- PdF4 (palladium tetrafluoride) [No. 43]: r²SCAN+rVV10 rigidity modulus 24 GPa, elastic modulus 62 GPa
- AlGeO3 [No. 162], carbon-on-oxygen substitution (CO): hybrid DFT (HSE06) (4+/2+) charge transition level above the VBM 0.22 eV, (4+/2+) charge transition level below the CBM 4.81 eV, (2+/+) charge transition level above the VBM 1.46 eV, (2+/+) charge transition level below the CBM 3.58 eV, (+/0) charge transition level above the VBM 1.66 eV, (+/0) charge transition level below the CBM 3.37 eV
- KNa3Cu2As2 [No. 6]: DFT (r2SCAN) ΔE_f -0.44 eV atom⁻¹
- VCrO2 [No. 166]: DFT-PBEsol (remark: not the ground state) mean density of states in a window of roughly ±0.2 eV centred on E_F 0.745 states/eV per atom, average v_F 2.707 10⁵ m/s, spin polarization near the Fermi level 11.10 %, maximum spin magnetic moment on a single atom 2.463 μB
- SrFe2(SO3)4 [P2/m], at 300 K: r²SCAN+U phonon frequency below which 50% of the heat is carried for a grain size of 100 nm 66 cm⁻¹, phonon frequency below which 90% of the heat is carried for a grain size of 100 nm 206 cm⁻¹
- SrInSnH [No. 156]: RPA@r²SCAN ΔE_f -0.42 eV atom⁻¹
- KPbPuCl6 [P42nm]: r²SCAN+U volume per atom 33.8 Å3/atom
- C6H18CoHgN4S5Sb2 [No. 2]: r²SCAN+rVV10 volume per atom 11.6 Å3/atom [measured: volume = 11.86 Å³/atom (296 K, diffraction)]